crystal	space group	method	predicted Stokes shift ΔS of the Ce³⁺ activator [eV]	est. emission FWHM per band (Ce³⁺ doublet, 300 K) [meV]
orthorhombic CaSrBN$_2$Cl	Pnma	an estimate of Ce³⁺'s light (PBEsol ΔSCF and a learned potential's force constants)	0.41	265
TlLaP2S6	P21/c	an estimate of Ce³⁺'s light (PBEsol ΔSCF and a learned potential's force constants)	0.29	210